DFT results

* orthorhombic CdGaF5 in Immm: r2SCAN meta-GGA density 4.71 g/cm³, energy above competing phases 27 meV/atom, cohesive energy 3.89 eV/atom
* Ca2TiO4 in P21/c: r2SCAN meta-GGA calculated band gap 2.73 eV
* orthorhombic LiMnF3 in Fddd: r2SCAN meta-GGA largest atomic moment 4.21 μB, magnetisation 0.00 T, lead of parallel spins over the best other order -5 meV per magnetic atom
* B1 scandium monosulphide: DFT-LDA calculated band gap 0.00 eV; vs experimental value: band gap 0 eV (metallic, no gap)
* tetragonal W2RhAl5 in P4/mmm: DFT (PBEsol) (remark: without LO-TO splitting) top optical phonon 372 cm-1
* L12 NbRh3, lattice fixed to that of HfRh3: DFT (PBE) density of states within about 0.2 eV of the Fermi level 0.592 states/eV per atom, mean Fermi velocity 5.076 10⁵ m/s
* Zr2TlN MAX phase: r2SCAN meta-GGA phonon-limited resistivity at 300 K along the best direction in r2SCAN 41.08 μΩ cm
* BiLuO3 in P3m1: SevenNet-0 (machine-learned potential) volume 14.2 Å³/atom
* HfZr2CN2 in P3m1: DFT (PBEsol) resistivity times mean free path, ρλ (in the basal plane) 8.575 10⁻¹⁶ Ω m², resistivity times mean free path, ρλ (along c) 9.264 10⁻¹⁶ Ω m², Poisson's ratio (Hill average) 0.222, longitudinal speed of sound in a polycrystal 7.347 km/s, transverse speed of sound in a polycrystal 4.393 km/s, elastic Debye temperature 632.5 K
* trigonal LaEuO2S in P3m1: r2SCAN meta-GGA volume 18.7 Å³/atom
* trigonal ordered AlP0.5As0.5 in P3m1, +1.2% isotropic strain within the (0001) plane: GW (G0W0@PBE) calculated smallest direct gap 2.588 eV
* Nb4Ru2CN in P-3m1: r2SCAN meta-GGA (remark: without LO-TO splitting) top optical phonon 629 cm-1
* cubic KSrAlH6 in F-43m: r2SCAN meta-GGA (remark: the crystal is unstable) energy to give off H2 0.68 eV per molecule
* HoAu3 in Pm-3m: DFT (PBE) volume 20.4 Å³/atom; vs experimental value: HoAu3 (Pmmn): volume 19.13 Å³/atom (diffraction)
* orthorhombic TlI7 in Pba2: HSE06 hybrid DFT calculated band gap 1.29 eV
* tetragonal AgInI2 in I4/mcm: HSE06 hybrid DFT calculated least direct gap 1.16 eV
* GaP doped to 10^17.2 cm⁻³ with zinc, grown at 500 °C in 10^−2 bar of hydrogen with the anion chemical potential a fraction 0.2 of the way from the anion-poor to the anion-rich limit, and subsequently annealed at 500 °C: VASP (PBEsol with hybrid band edges) log10 of the holes per cm³ 17.16, acceptor level 0.0451 eV, log10 of the solubility per cm³ 17.38, supersaturation -0.0519 eV
* tetragonal Hf2Ta5Pd in P4/mmm: anisotropic Eliashberg theory in PBEsol superconducting temperature by anisotropic Eliashberg theory 4.7 K
* hexagonal LiCaP in P6_3/mmc: r2SCANh calculated least direct gap 2.48 eV, density 2.24 g/cm³
* cubic Sr2MnFeO6 in Fm-3m: r2SCAN+U density 5.56 g/cm³, energy above competing phases 26 meV/atom, states at Fermi level 0.32 per eV per atom
* HfO2 with a four-coordinated vacancy next to scandium under Δμ(O) = −3 eV conditions: VASP (PBEsol, Makov-Payne) (remark: Fermi level 2 eV below the conduction edge) formation energy 2.42 eV
* hexagonal CdS (cadmium(II) sulfide) in P6_3mc: DFT (PBEsol) lowest optical phonon at the zone centre (negative if imaginary) 36.67 cm⁻¹, mean lattice thermal conductivity at 300 K 11.64 W/(m K), lattice thermal conductivity across the c axis at 300 K 11.86 W/(m K), lattice thermal conductivity along the c axis at 300 K 11.18 W/(m K), mean lattice thermal conductivity at 300 K with a single isotope of each element 12.20 W/(m K); vs experimental value: CdS (greenockite, P63mc): thermal conductivity 14 W/(m K) (in the basal plane); CdS (hexagonal, P63mc): thermal conductivity 15.9 W/(m K) (single crystal, 298 K); CdS (wurtzite, P63mc): thermal conductivity 0.2 W/(cm K) (along c)
* SrMn2O4 in P21/m: r2SCAN+rVV10 density 5.44 g/cm³, cohesive energy 5.34 eV/atom
* tetragonal NbTiN2 in P4/nmm: DFT (PBEsol) elastic constant C33 676.6 GPa, elastic constant C44 121.0 GPa, Poisson's ratio (Hill average) 0.265, longitudinal speed of sound in a polycrystal 8.862 km/s, transverse speed of sound in a polycrystal 5.013 km/s, elastic Debye temperature 771.8 K
* fcc platinum, P = 2.5 GPa: DFT (PBEsol) calculated band gap 0.00 eV; vs experimental value: Pt (Fm-3m) at ambient pressure: band gap 0 eV (a metal, no gap)
* orthorhombic Te2Cl (ditellurium chloride) in Pnma: r2SCAN meta-GGA density 4.87 g/cm³, energy above competing phases 16 meV/atom, cohesive energy 2.25 eV/atom; vs experimental value: density 5.08 g/cm³ (single crystal, X-ray)
* wolframite-type scandium orthotantalate: RPBE energy of formation -3.11 eV/atom
* orthorhombic TiCuAl in Imma: r2SCAN meta-GGA density 5.29 g/cm³, energy above competing phases 10 meV/atom, cohesive energy 4.45 eV/atom, states at Fermi level 0.46 per eV per atom
* hexagonal NaSrSb in P-62m: DFT (PBEsol) bulk modulus 31 GPa
* Li2IrSb in F-43m: r2SCAN meta-GGA net moment 0.00 μB/atom
* tetragonal Si2C3 in I-4m2, uniaxial strain ε = -1.2% along [001]: r2SCAN meta-GGA (remark: doubtful) hole mass (harmonic mean over directions) 0.666 m_e
* orthorhombic CuGeTa4Te4 in Ibam: DFT (PBE) density 8.65 g/cm³, energy above competing phases 70 meV/atom, cohesive energy 5.20 eV/atom, states at Fermi level 0.21 per eV per atom